crystal  space group  case  method  result  measured
FeLiNi2O4  No. 139  -  harmonic phonons (r2SCAN+U, with PBEsol+U's Born charges)  softest zone-centre optic mode frequency (r²SCAN+U, negative when imaginary) 167 cm⁻¹; r2SCAN+U maximum zone-center phonon frequency without the nonanalytic correction 512 cm⁻¹; minimum phonon frequency over cell-doubling q-points calculated with r2SCAN+U (negative values indicate imaginary modes) 130 cm⁻¹; largest imaginary phonon frequency (r2SCAN+U, reported as negative, 0 if none) 0 cm⁻¹; highest r2SCAN+U phonon frequency 605 cm⁻¹; mean phonon wavenumber at the r²SCAN+U level 344 cm⁻¹  -
Li2CoO3  C2/m  -  harmonic phonons (r2SCAN+U, with PBEsol+U's Born charges)  softest zone-centre optic mode frequency (r²SCAN+U, negative when imaginary) 214 cm⁻¹; r2SCAN+U maximum zone-center phonon frequency without the nonanalytic correction 646 cm⁻¹; minimum phonon frequency over cell-doubling q-points calculated with r2SCAN+U (negative values indicate imaginary modes) 99 cm⁻¹; largest imaginary phonon frequency (r2SCAN+U, reported as negative, 0 if none) 0 cm⁻¹; highest r2SCAN+U phonon frequency 705 cm⁻¹; mean phonon wavenumber at the r²SCAN+U level 421 cm⁻¹  -
gamma-FeLiO2  -  -  harmonic phonons (r2SCAN+U, with PBEsol+U's Born charges)  softest zone-centre optic mode frequency (r²SCAN+U, negative when imaginary) 145 cm⁻¹; r2SCAN+U maximum zone-center phonon frequency without the nonanalytic correction 535 cm⁻¹; minimum phonon frequency over cell-doubling q-points calculated with r2SCAN+U (negative values indicate imaginary modes) 116 cm⁻¹; largest imaginary phonon frequency (r2SCAN+U, reported as negative, 0 if none) 0 cm⁻¹; highest r2SCAN+U phonon frequency 646 cm⁻¹; mean phonon wavenumber at the r²SCAN+U level 362 cm⁻¹  -
2H-BaNiO3  P63/mmc  at: M  r2SCAN+U, harmonic  softest zone-centre optic mode frequency (r²SCAN+U, negative when imaginary) 33 cm⁻¹; r2SCAN+U maximum zone-center phonon frequency without the nonanalytic correction 647 cm⁻¹; minimum phonon frequency over cell-doubling q-points calculated with r2SCAN+U (negative values indicate imaginary modes) -18 cm⁻¹; largest imaginary phonon frequency (r2SCAN+U, reported as negative, 0 if none) -18 cm⁻¹; highest r2SCAN+U phonon frequency 668 cm⁻¹; lowest phonon at M (negative if imaginary) by r2SCAN+U -18 cm⁻¹  -
wolframite-type MoNiO4  -  -  harmonic phonons (r2SCAN+U, with PBEsol+U's Born charges)  softest zone-centre optic mode frequency (r²SCAN+U, negative when imaginary) 109 cm⁻¹; r2SCAN+U maximum zone-center phonon frequency without the nonanalytic correction 865 cm⁻¹; minimum phonon frequency over cell-doubling q-points calculated with r2SCAN+U (negative values indicate imaginary modes) -7 cm⁻¹; highest r2SCAN+U phonon frequency 888 cm⁻¹  highest zone-centre phonon 852 cm⁻¹ (polycrystal, 295 K, Raman spectroscopy)